rock-salt KBr (Fm-3m): calculated and measured properties

Cohesive energy. Calculations give 3.18 eV/atom with r2SCAN+rVV10, 3.19 eV/atom with diffusion Monte Carlo on cohesion (with LDA's fixed nodes), 3.08 eV/atom with r²SCAN, 2.89 eV/atom with PBE and 3.145 eV/atom with AFQMC. In the lab it is 2.94 eV per atom (NaCl structure), 3.05 eV per atom and 3.12 eV per atom (NaCl structure).

Longitudinal speed of sound. Calculations give 2.999 km/s with PBE, 3.15 km/s with rev-vdW-DF2, 3.303 km/s with LDA, 3.125 km/s with PBE+D3(BJ), 2.95 km/s with revTPSS, 3.209 km/s with SevenNet-0+D3(BJ) (machine-learned potential), 3.21 km/s with r2SCAN+D4, 3.21 km/s with optB88-vdW, 3.15 km/s with MS2, 2.427 km/s with SevenNet-0 (machine-learned potential), 3.4 km/s with LAK, 3.175 km/s with r²SCAN, 3.24 km/s with r2SCAN+D3 and 3.067 km/s with PBEsol. Experiment gives 3.075 km/s (isotropic speed) and 3.032 km/s (NaCl structure, polycrystal, derived from elastic constants and density, VRH average).

Entropy at 300 K. Calculations give 99.36 J/(K mol KBr) with PBE, 91.16 J/(K mol KBr) with LDA, 96.28 J/(K mol KBr) with PBEsol, 97.7 J/(K mol KBr) with PET-OMAD-S (machine-learned potential) and 94.84 J/(K mol KBr) with r²SCAN. In the lab it is 95.9 J/(mol K) (standard entropy, cubic, 298 K), 23.1 cal/(mol K) (standard entropy, 298.15 K), 22.93 cal/(mol K) (standard entropy, NaCl type, 298 K) and 95.9 J/(mol K) (standard entropy, 298.15 K, evaluated compilation).

Young's modulus. Calculations give 18.9 GPa with revTPSS, 20.82 GPa with PBEsol, 25.1 GPa with LDA, 20.2 GPa with HSE06, 21.4 GPa with PBE+D3, 20.2 GPa with PBE0, 24 GPa with r2SCAN+rVV10, 17.77 GPa with TPSS, 19 GPa with PBE, 25.1 GPa with LAK, 23.3 GPa with r2SCAN+D3, 20.4 GPa with vdW-DF-cx, 14.38 GPa with SevenNet-0 (machine-learned potential) and 22.01 GPa with r²SCAN. In the lab it is 26.9 GPa (cubic, single crystal) and 27 GPa.

Heat capacity at 300 K. Calculations give 52.16 J/(K mol KBr) with PET-OMAD-S (machine-learned potential), 50.96 J/(K mol KBr) with LDA, 52.32 J/(K mol KBr) with PBE, 51.84 J/(K mol KBr) with PBEsol and 51.34 J/(K mol KBr) with r²SCAN. In the lab it is 52.3 J/(mol K) (heat capacity, 298 K).

Static dielectric constant. Calculations give 4.811 with r²SCAN, 5.31 with PBE0, 5.02 with PBE+D3, 6.72 with RPBE, 5.296 with PBEsol, 4.52 with r2SCAN+rVV10, 4.79 with r2SCANh, 5.05 with HSEsol, 4.84 with LDA, 4.59 with HSE06+D3, 5.32 with HSE06, 5.52 with B3LYP, 5.68 with PBE and 6.028 with BLYP. In the lab it is 4.78 (bulk), 4.9 (B1, 100 Hz to 10 GHz) and 4.88 (300 K).

Volume. Calculations give 37 Å³/atom with HSE06, 37.83 Å³/atom with PET-OMat-S (machine-learned potential), 36.49 Å³/atom with PBEsol, at 300 K with vibrations, on the crystal relaxed again in that, 36.12 Å³/atom with PBE+D4, 38.38 Å³/atom with SevenNet-0 (machine-learned potential), 38.32 Å³/atom with B3LYP, 34.87 Å³/atom with SCAN+rVV10, 35.22 Å³/atom with PBEsol, 35.11 Å³/atom with PET-OMAD-S (machine-learned potential), 37.67 Å³/atom with PBE, 36.95 Å³/atom with PBE0, 35.9 Å³/atom with r2SCAN0, 32.31 Å³/atom with LDA and 37.5 Å³/atom with MACE-MPA-0 (machine-learned potential). Experiment gives 35.69 Å³/atom (diffraction) and 35.94 Å³/atom (diffraction).

C44. Calculations give 5.4 GPa with HSE06, 5.2 GPa with revPBE, 5.3 GPa with r2SCAN+D4, 5 GPa with vdW-DF3-opt2, 4.2 GPa with revPBE+D3, 5 GPa with LDA, 5.3 GPa with MS2, 4.99 GPa with PBEsol, 4.9 GPa with optB88-vdW, 5.4 GPa with PBE0, 5.1 GPa with vdW-DF2, 5.2 GPa with PBE, 5.25 GPa with r²SCAN and 5.4 GPa with BEEF-vdW. Experiment gives 5.2 GPa (NaCl structure, single crystal, 77 K, adiabatic), 5.05 GPa (adiabatic), 5.1 GPa (cubic, single crystal, 298 K) and 5 GPa (NaCl type, single crystal).

LO phonon. Calculations give 165 cm⁻¹ with r2SCAN+D4, 152 cm⁻¹ with B3LYP, 145 cm⁻¹ with BLYP, 172 cm⁻¹ with LDA, 163 cm⁻¹ with r²SCAN, 156 cm⁻¹ with HSE06, 164 cm⁻¹ with r2SCAN0, 141 cm⁻¹ with revPBE, 140 cm⁻¹ with RPBE, 151 cm⁻¹ with PBE, 163 cm⁻¹ with PBE+D3, 157 cm⁻¹ with PBE0, 159 cm⁻¹ with PBEsol and 172 cm⁻¹ with HSE06+D3. In the lab it is 163 cm⁻¹ (rock-salt, neutron scattering), 167 cm⁻¹ (NaCl structure, 90 K, inelastic neutron scattering), 165 cm⁻¹ (infrared reflectivity oscillator fit) and 21 meV, or 169 cm⁻¹.

Formation energy. Calculations give -1.995 eV/atom with LAK, -1.851 eV/atom with PBEsol, -1.812 eV/atom with PBE+D3, -1.974 eV/atom with SCAN, -1.759 eV/atom with revPBE, -1.894 eV/atom with HSE06, -1.805 eV/atom with vdW-DF3-opt2, -1.988 eV/atom with r²SCAN, -1.914 eV/atom with r2SCAN-L, -1.77 eV/atom with PBE, -1.823 eV/atom with optB86b-vdW, -1.85 eV/atom with MS2, -1.908 eV/atom with PBE0 and -2.08 eV/atom with LDA. Experiment gives -392.17 kJ/mol, or -2.0323 eV/atom (formation enthalpy, 298 K) and -393.8 kJ/mol, or -2.0407 eV/atom (formation enthalpy, single crystal, 298.15 K, solution calorimetry).